* Ta₃SiS₆ (P6₃/mcm, no. 193): DFT (r2SCAN) enthalpy of formation -1.02 eV atom⁻¹
* CaMgAgGa (F4̄3m, no. 216): DFT (PBEsol) enthalpy of formation -0.30 eV atom⁻¹
* TaZnGa₂ (P4/mmm, no. 123): RPA@r2SCAN enthalpy of formation -0.10 eV atom⁻¹
* RbHgBiBr5Cl (P1): DFT (r2SCAN) enthalpy of formation -1.15 eV atom⁻¹
* Au₄ZnIn₂Sn₃ (P3m1, no. 156): DFT (r2SCAN) enthalpy of formation -0.17 eV atom⁻¹
* CeZnGe (P63/mmc): SevenNet-l3i5 (machine-learned potential) enthalpy of formation -0.57 eV atom⁻¹
* Li4PdGeO6 (C2): DFT (r2SCAN) enthalpy of formation -1.80 eV atom⁻¹
* FrRb₂TaTe₄ (P4̄2c, no. 112), P222 atomic arrangement with 33% mixed pairs: r2SCAN+rVV10 (remark: doubtful: it includes the strain energy of another functional's geometry) enthalpy of formation -0.93 eV atom⁻¹
* YNiAl₃ (Pnma, no. 62): DFT (r2SCAN) enthalpy of formation -0.63 eV atom⁻¹; vs experiment: formation enthalpy -299 kJ/mol (high-temperature direct synthesis calorimetry)
* ZrFeIrIn (F4̄3m, no. 216): DFT (r2SCAN) enthalpy of formation -0.40 eV atom⁻¹
* ScTiPd₆ (P4/mmm, no. 123): DFT (r2SCAN) enthalpy of formation -0.78 eV atom⁻¹
* ordered In₀.₈Ga₀.₂P₀.₈Sb₀.₂ (Imm2, no. 44): DFT (r2SCAN) enthalpy of formation -0.31 eV atom⁻¹
* PtZrSe₃Te (Pm, no. 6): rev-vdW-DF2 enthalpy of formation -0.75 eV atom⁻¹
* Y₂ZnGeO₆ (Pna2₁, no. 33): DFT (r2SCAN) enthalpy of formation -2.81 eV atom⁻¹
* Na₅ClF₄ (C2/m, no. 12): DFT (r2SCAN) enthalpy of formation -2.72 eV atom⁻¹
* CoRh₂Ni (I4̄m2, no. 119): DFT (LDA) (remark: doubtful: it includes the strain energy of another functional's geometry) enthalpy of formation 0.11 eV atom⁻¹
* AlGeSe (R3̄m, no. 166): r2SCAN+rVV10 enthalpy of formation -0.58 eV atom⁻¹
* InSbO4 (Cmmm): DFT (PBEsol) enthalpy of formation -1.60 eV atom⁻¹
* CaCuP₂ (Cmcm, no. 63): MACE-MPA-0 (machine-learned potential) enthalpy of formation -0.57 eV atom⁻¹
* V₂Si (I4/mmm, no. 139): PET-OMat-S (machine-learned potential) enthalpy of formation -0.43 eV atom⁻¹
* LiScPdSn (F4̄3m, no. 216): DFT (r2SCAN) enthalpy of formation -0.83 eV atom⁻¹
* Na₂CuHgF₆ (P2₁/c, no. 14): r2SCAN+U enthalpy of formation -2.24 eV atom⁻¹
* Gd₂AsO₅ (P4/n, no. 85): DFT (r2SCAN) enthalpy of formation -2.90 eV atom⁻¹
* 6H-BaCrO3 (P63/mmc): r2SCAN+U enthalpy of formation -2.60 eV atom⁻¹
* IrRhCo₈ (P2/m, no. 10), 1/1 SL: DFT (r2SCAN) (remark: doubtful: it includes the strain energy of another functional's geometry) enthalpy of formation 0.03 eV atom⁻¹
* VIr₅Ga₄ (P4/mmm, no. 123): DFT (r2SCAN) enthalpy of formation -0.46 eV atom⁻¹
* Si2STeSe2 (Cm): optPBE-vdW enthalpy of formation -0.37 eV atom⁻¹
* Na₄NpO₅ (I4/m, no. 87): DFT (r2SCAN) enthalpy of formation -2.44 eV atom⁻¹; vs experiment: formation enthalpy -2300 kJ/mol (298.15 K, solution calorimetry)
* BaRh₁₂B₆ (R3̄m, no. 166): DFT (r2SCAN) enthalpy of formation -0.38 eV atom⁻¹
* Ca₄Mg₃FeSi₈O₂₄ (P1, no. 1): r2SCAN+U enthalpy of formation -3.19 eV atom⁻¹
* Zr₄MnBi₂ (I4/mcm, no. 140): DFT (r2SCAN) enthalpy of formation -0.41 eV atom⁻¹
* Lu₂MgTe₄ (Fd3̄m, no. 227): DFT (r2SCAN) enthalpy of formation -1.42 eV atom⁻¹